{"formula": "C5H3O3 (C2/c, Z = 8, 296 K, diffraction)", "source": "measured", "volume of the conventional unit cell": "921.5 Å³, or 10.47 Å³ per atom"}
{"formula": "PrPt2Si2 (CaBe2Ge2-type tetragonal, P4/nmm, 10 atoms per cell, powder X-ray diffraction)", "source": "measured", "volume of the conventional unit cell": "176.1 Å³, or 17.61 Å³ per atom"}